Q: What does hybrid DFT (HSE06) give for monoclinic GaAlO3 [C2/m]?
A: The theoretical direct band gap is 5.22 eV, the theoretical band gap including spin-orbit coupling is 5.15 eV, the density ρ is 4.89 g/cm³ and the formation energy with respect to competing phases is 1 meV per atom.
In the lab, GaAlO3 (alloy, R-3c) shows a band gap of 6.45 eV (film, XPS energy-loss onset).